Calculated properties

## C2NbTi (space group P4/mmm, #123)
DFT-PBE results
volume: 10.9 Å³/atom

## AuSbSi (space group Cc, #9)
r2SCAN+D4 results
volume: 23.6 Å³/atom

## Mg2Sb2Sr (space group P-3m1, #164)
rev-vdW-DF2 results
volume: 31.0 Å³/atom
observed: volume 29.96 Å³/atom (diffraction)

## CMoW (space group I-4m2, #119)
DFT-r2SCAN results
volume: 12.3 Å³/atom

## GeMgSr (space group Pnma, #62)
DFT-r2SCAN results
volume: 25.8 Å³/atom

## Fe4O16P4Rb3 (space group P1, #1)
DFT-r2SCAN results
volume: 16.1 Å³/atom

## orthorhombic SrSnO3 (space group Pnma)
DFT-r2SCAN results
volume: 13.3 Å³/atom
observed: volume 13.13 Å³/atom (diffraction)

## Mg3CuAl3Si2 (space group P3m1)
DFT-r2SCAN results
volume: 18.7 Å³/atom

## kotulskite (PdTe) (space group P63/mmc)
PET-OMat-S (machine-learned potential) results
volume: 22.0 Å³/atom
observed: volume 21.17 Å³/atom (diffraction)

## AsMo2N (space group P-6m2, #187)
PBEsol+SOC results
volume: 12.6 Å³/atom

## CNNaO (space group R3m, #160), pressurized to 2 GPa
PET-OMat-S (machine-learned potential) results
volume: 13.8 Å³/atom
observed: CNNaO (R3m) at ambient pressure: volume 13.93 Å³/atom (diffraction)

## Ag2Si2Sr (space group I4/mmm, #139)
rev-vdW-DF2 results
volume: 20.4 Å³/atom
observed: volume 20.11 Å³/atom (diffraction)

## LiBiSe2 (space group P4mm)
DFT (LDA) results
volume: 23.5 Å³/atom

## ordered ZnS0.5Se0.5 (space group P-4m2, #115), +3% isotropic strain within the (001) plane
DFT-PBEsol results
volume: 21.1 Å³/atom

## Tl2BaSnTe4 (space group I-42m)
r2SCAN+rVV10 results
volume: 35.1 Å³/atom

## CaF2-type platinum dialuminide, +2.4% isotropic strain within the (110) plane
DFT-PBE results
volume: 17.8 Å³/atom
observed: unstrained PtAl2 (Fm-3m): volume 17.20 Å³/atom (diffraction)

## NaH (space group Fm-3m)
DFT-PBEsol results
volume: 13.8 Å³/atom
observed: volume 14.53 Å³/atom (diffraction)

## ordered Nb0.5Ta0.5Mo (space group Cmmm, #65)
PET-OMat-S (machine-learned potential) results
volume: 16.9 Å³/atom

## Cl2CrITl (space group P4mm, #99)
DFT-r2SCAN results
volume: 28.5 Å³/atom

## MoB3 (space group P-6m2)
DFT-PBEsol results
volume: 8.6 Å³/atom

## tungstia (space group P63, #173)
r2SCAN+D4 results
volume: 11.9 Å³/atom
observed: WO3 (P21/c): volume 13.22 Å³/atom (diffraction)

## Cu2Ir2La3Zn4 (space group Immm, #71)
DFT-r2SCAN results
volume: 19.5 Å³/atom

## Co2H9Rb3 (space group C2/m, #12)
DFT-r2SCAN results
volume: 13.0 Å³/atom

## CNRuTi (space group P4/mmm, #123)
DFT (LDA) results
volume: 9.4 Å³/atom